formula & symmetry & system & method & remark & result & expt. \\
\hline
Hf3ZrS8 & #166 & at 300 K & r2SCAN+rVV10 & - & lattice thermal conductivity along the a axis 12 W/mK; LTC along the b-axis 12 W/mK; c-axis phonon thermal conductivity k_ph 2.1 W/mK & - \\
DyMoO4Cl & C2/m & at 300 K & r²SCAN & - & phonon thermal conductivity (κ_ph) 2.0 W/mK; κ_L (isotopically pure) 2.0 W/mK; lattice contribution to the thermal conductivity with 100 nm grains 1.7 W/mK; thermal diffusivity due to phonons 1.1 mm²/s; heat capacity at constant volume (C_v) 1.90 MJ/(m³ K); mode-heat-capacity-weighted average anharmonic linewidth as a percentage of frequency 4.3 & - \\
Cu2HgGeSe2S2 & #42 & at 300 K & r²SCAN & - & phonon thermal conductivity (κ_ph) 1.4 W/mK; κ_L (isotopically pure) 1.4 W/mK; lattice contribution to the thermal conductivity with 100 nm grains 0.94 W/mK; thermal diffusivity due to phonons 0.78 mm²/s; heat capacity at constant volume (C_v) 1.80 MJ/(m³ K); mode-heat-capacity-weighted average anharmonic linewidth as a percentage of frequency 4.1 & - \\
Ba4CaSe5 & #166 & at 300 K & r2SCAN+rVV10 & - & lattice thermal conductivity along the a axis 4.0 W/mK; LTC along the b-axis 4.0 W/mK; c-axis phonon thermal conductivity k_ph 3.4 W/mK & - \\
KLiMnO2 & #12 & at 300 K & r2SCAN+U & - & lattice thermal conductivity along the a axis 2.5 W/mK; LTC along the b-axis 3.5 W/mK; c-axis phonon thermal conductivity k_ph 2.2 W/mK & - \\
PrSc3(BO3)4 & C2/c & at 300 K & r²SCAN & - & phonon thermal conductivity (κ_ph) 3.2 W/mK; κ_L (isotopically pure) 3.2 W/mK; lattice contribution to the thermal conductivity with 100 nm grains 2.8 W/mK; thermal diffusivity due to phonons 1.3 mm²/s; heat capacity at constant volume (C_v) 2.39 MJ/(m³ K); mode-heat-capacity-weighted average anharmonic linewidth as a percentage of frequency 2.0 & - \\
Li2ZrTeO6 & #146 & at 300 K & r²SCAN & - & lattice thermal conductivity along the a axis 7.1 W/mK; LTC along the b-axis 7.1 W/mK; c-axis phonon thermal conductivity k_ph 7.6 W/mK & thermal conductivity = 4.14 W/(m K) (in the basal plane, 295 K), thermal conductivity = 4.86 W/(m K) (along c, 295 K) \\
Nd3NbO7 & Pnma & at 300 K & r²SCAN & - & phonon thermal conductivity (κ_ph) 2.6 W/mK; κ_L (isotopically pure) 2.6 W/mK; lattice contribution to the thermal conductivity with 100 nm grains 2.1 W/mK; thermal diffusivity due to phonons 1.1 mm²/s; heat capacity at constant volume (C_v) 2.30 MJ/(m³ K); mode-heat-capacity-weighted average anharmonic linewidth as a percentage of frequency 3.3 & - \\
La3ONSe2 & C2/m & at 300 K & r²SCAN & - & phonon thermal conductivity (κ_ph) 2.6 W/mK; κ_L (isotopically pure) 2.6 W/mK; lattice contribution to the thermal conductivity with 100 nm grains 1.9 W/mK; thermal diffusivity due to phonons 1.7 mm²/s; heat capacity at constant volume (C_v) 1.55 MJ/(m³ K); mode-heat-capacity-weighted average anharmonic linewidth as a percentage of frequency 2.0 & - \\
CaMn2PN & Cmcm & at 600 K & r²SCAN & - & lattice thermal conductivity along the a axis 5.1 W/mK; LTC along the b-axis 4.7 W/mK; c-axis phonon thermal conductivity k_ph 6.2 W/mK & - \\
chalcopyrite MgGeSb2 & - & at 600 K & r2SCAN+rVV10 & - & phonon thermal conductivity (κ_ph) 3.4 W/mK; κ_L (isotopically pure) 3.5 W/mK; lattice contribution to the thermal conductivity with 100 nm grains 2.0 W/mK; thermal diffusivity due to phonons 2.6 mm²/s; heat capacity at constant volume (C_v) 1.31 MJ/(m³ K); mode-heat-capacity-weighted average anharmonic linewidth as a percentage of frequency 2.3 & - \\
ScPSe2S2 & #2 & at 300 K & r2SCAN+rVV10 & - & phonon thermal conductivity (κ_ph) 2.1 W/mK; κ_L (isotopically pure) 2.1 W/mK; lattice contribution to the thermal conductivity with 100 nm grains 1.5 W/mK; thermal diffusivity due to phonons 1.4 mm²/s; heat capacity at constant volume (C_v) 1.52 MJ/(m³ K); mode-heat-capacity-weighted average anharmonic linewidth as a percentage of frequency 2.2 & - \\
MgMnTi2O6 & #146 & at 600 K & r2SCAN+U & - & lattice thermal conductivity along the a axis 4.5 W/mK; LTC along the b-axis 4.5 W/mK; c-axis phonon thermal conductivity k_ph 3.8 W/mK & - \\
Cd2Sn2AsP3 & #5 & at 600 K & r2SCAN+rVV10 & - & phonon thermal conductivity (κ_ph) 5.1 W/mK; κ_L (isotopically pure) 5.1 W/mK; lattice contribution to the thermal conductivity with 100 nm grains 2.5 W/mK; thermal diffusivity due to phonons 3.2 mm²/s; heat capacity at constant volume (C_v) 1.57 MJ/(m³ K); mode-heat-capacity-weighted average anharmonic linewidth as a percentage of frequency 2.2 & - \\
Y3BiO7 & #2 & at 300 K & r²SCAN & - & lattice thermal conductivity along the a axis 3.3 W/mK; LTC along the b-axis 3.1 W/mK; c-axis phonon thermal conductivity k_ph 3.5 W/mK & - \\
CuPt-ordered InGaP2 & R3m & at 600 K & r²SCAN & - & phonon thermal conductivity (κ_ph) 18 W/mK; κ_L (isotopically pure) 18 W/mK; lattice contribution to the thermal conductivity with 100 nm grains 8.2 W/mK; thermal diffusivity due to phonons 10 mm²/s; heat capacity at constant volume (C_v) 1.75 MJ/(m³ K); mode-heat-capacity-weighted average anharmonic linewidth as a percentage of frequency 1.2 & - \\
PtP2S6 & #5 & at 600 K & r2SCAN+rVV10 & - & lattice thermal conductivity along the a axis 7.3 W/mK; LTC along the b-axis 7.1 W/mK; c-axis phonon thermal conductivity k_ph 1.7 W/mK & - \\
Li3LaTe3 & #148 & at 300 K & r2SCAN+rVV10 & - & phonon thermal conductivity (κ_ph) 2.7 W/mK; κ_L (isotopically pure) 2.8 W/mK; lattice contribution to the thermal conductivity with 100 nm grains 1.6 W/mK; thermal diffusivity due to phonons 2.1 mm²/s; heat capacity at constant volume (C_v) 1.31 MJ/(m³ K); mode-heat-capacity-weighted average anharmonic linewidth as a percentage of frequency 1.9 & - \\
CaCu2O3 & Pmmn & at 300 K & r²SCAN & - & phonon thermal conductivity (κ_ph) 7.8 W/mK; κ_L (isotopically pure) 7.9 W/mK; lattice contribution to the thermal conductivity with 100 nm grains 5.3 W/mK; thermal diffusivity due to phonons 2.8 mm²/s; heat capacity at constant volume (C_v) 2.78 MJ/(m³ K); mode-heat-capacity-weighted average anharmonic linewidth as a percentage of frequency 2.4 & - \\
orthorhombic bismuth manganite & - & at 300 K & r2SCAN+U & - & phonon thermal conductivity (κ_ph) 2.1 W/mK; κ_L (isotopically pure) 2.1 W/mK; lattice contribution to the thermal conductivity with 100 nm grains 1.9 W/mK; thermal diffusivity due to phonons 0.72 mm²/s; heat capacity at constant volume (C_v) 2.87 MJ/(m³ K); mode-heat-capacity-weighted average anharmonic linewidth as a percentage of frequency 5.8 & - \\
RbAuBr2Cl2 & C2/c & at 300 K & r2SCAN+rVV10 & - & lattice thermal conductivity along the a axis 0.48 W/mK; LTC along the b-axis 0.42 W/mK; c-axis phonon thermal conductivity k_ph 0.38 W/mK & - \\
Sr3Mn2FeO9 & #164 & at 300 K & r2SCAN+U & metallic, and in good metals electrons carry most of the heat; the lattice part leaves out scattering by electrons, so may be too high & phonon thermal conductivity (κ_ph) 5.9 W/mK; κ_L (isotopically pure) 6.0 W/mK; lattice contribution to the thermal conductivity with 100 nm grains 4.7 W/mK; thermal diffusivity due to phonons 2.0 mm²/s; heat capacity at constant volume (C_v) 2.97 MJ/(m³ K); mode-heat-capacity-weighted average anharmonic linewidth as a percentage of frequency 2.6 & - \\
trirutile V2WO6 & - & at 600 K & r2SCAN+U & - & lattice thermal conductivity along the a axis 5.5 W/mK; LTC along the b-axis 5.5 W/mK; c-axis phonon thermal conductivity k_ph 4.2 W/mK & - \\
BiCu2O2(AsO4) & #62 & at 300 K & r²SCAN & - & lattice thermal conductivity along the a axis 2.1 W/mK; LTC along the b-axis 4.7 W/mK; c-axis phonon thermal conductivity k_ph 1.8 W/mK & - \\
orthorhombic SRO & - & at 600 K & r²SCAN & - & lattice thermal conductivity along the a axis 2.6 W/mK; LTC along the b-axis 2.4 W/mK; c-axis phonon thermal conductivity k_ph 2.3 W/mK & - \\
calcium peroxide (CaO2) & #33 & at 300 K & r²SCAN & - & phonon thermal conductivity (κ_ph) 7.8 W/mK; κ_L (isotopically pure) 7.9 W/mK; lattice contribution to the thermal conductivity with 100 nm grains 6.0 W/mK; thermal diffusivity due to phonons 2.9 mm²/s; heat capacity at constant volume (C_v) 2.68 MJ/(m³ K); mode-heat-capacity-weighted average anharmonic linewidth as a percentage of frequency 1.4 & - \\
γ-tellurium dioxide & - & at 600 K & r²SCAN & - & lattice thermal conductivity along the a axis 1.5 W/mK; LTC along the b-axis 1.3 W/mK; c-axis phonon thermal conductivity k_ph 1.4 W/mK & - \\
melilite-type Nd2Be2SiO7 & - & at 300 K & r²SCAN & - & phonon thermal conductivity (κ_ph) 8.7 W/mK; κ_L (isotopically pure) 8.9 W/mK; lattice contribution to the thermal conductivity with 100 nm grains 4.8 W/mK; thermal diffusivity due to phonons 3.6 mm²/s; heat capacity at constant volume (C_v) 2.44 MJ/(m³ K); mode-heat-capacity-weighted average anharmonic linewidth as a percentage of frequency 1.6 & - \\
La2OSe2 & #14 & at 600 K & r²SCAN & - & lattice thermal conductivity along the a axis 1.1 W/mK; LTC along the b-axis 1.4 W/mK; c-axis phonon thermal conductivity k_ph 1.3 W/mK & - \\
NaAlTe2 & #140 & at 300 K & r2SCAN+rVV10 & - & lattice thermal conductivity along the a axis 0.53 W/mK; LTC along the b-axis 0.53 W/mK; c-axis phonon thermal conductivity k_ph 2.0 W/mK & - \\
LaFeTeO6 & #163 & at 600 K & r2SCAN+U & - & lattice thermal conductivity along the a axis 3.3 W/mK; LTC along the b-axis 3.3 W/mK; c-axis phonon thermal conductivity k_ph 2.8 W/mK & - \\
RhSnSbO6 & #102 & at 300 K & r²SCAN & - & phonon thermal conductivity (κ_ph) 34 W/mK; κ_L (isotopically pure) 35 W/mK; lattice contribution to the thermal conductivity with 100 nm grains 17 W/mK; thermal diffusivity due to phonons 13 mm²/s; heat capacity at constant volume (C_v) 2.61 MJ/(m³ K); mode-heat-capacity-weighted average anharmonic linewidth as a percentage of frequency 0.55 & - \\